* MgPd₂Pb [#225]: DFT-PBEsol density 10.55 g/cm3, N(EF) 0.44 per eV per atom
* Cd4Te3Se [P-43m]: mBJ calculated VBM–CBM gap 1.71 eV
* EuF₂ [#194]: DFT-r2SCAN V/N 13.9 Å³ per atom; vs measured: EuF2 (Fm-3m): volume 16.23 Å³/atom (diffraction)
* Hf₃W₃In₂ [#123]: DFT-r2SCAN density 13.96 g/cm3, decomposition energy (negative if stable) 126 meV per atom, energy of cohesion 6.05 eV atom⁻¹, N(EF) 0.75 per eV per atom
* CsK₂Sb [#225]: DFT-PBEsol V/N 39.1 Å³ per atom
* EuAlH₅ [#71]: r²SCAN+U, with Eu²⁺ and U = 5 eV r2SCAN+U band gap including 4f electrons 1.40 eV
* Ag₅CrCl₈ [#65]: r²SCAN+U density 4.40 g/cm3, decomposition energy (negative if stable) 14 meV per atom
* BaSrS4 [C2], gap: HSE06, wavelength: 589, thickness: 500: an independent-particle absorption spectrum (r²SCAN+rVV10, shifted to HSE06's gap) calculated energy of the absorption threshold above the fundamental gap 0.35 eV, variation of the optical absorption onset with polarisation 0.25 eV, α at λ = 589 nm 0.00 per μm, photovoltaic efficiency limit for an absorber thickness of 500 nm 5.3 %, index of refraction n for 589 nm light 2.31, 589 nm birefringence 0.513
* BaCoS₂ [#63]: DFT-r2SCAN maximum local magnetic moment 2.17 Bohr magnetons, μ_0M_s 0.00 T, FM stabilisation energy against the most favourable competing order -207 meV per magnetic atom; vs measured: BaCoS2 (P4/nmm): ordered moment 3 μB (for Co, roughly, by neutron diffraction, on a powder)
* LiNiGe₂ [#55], wavelength: 800, thickness: 10: r²SCAN, from the optical spectrum Drude plasma energy ħω_p 2.79 eV
* AgTaW₂ [#35]: PET-OMat-S (machine-learned potential) V/N 17.0 Å³ per atom
* LuIrSi(101) slab [#62]: DFT-r2SCAN work function 3.20 eV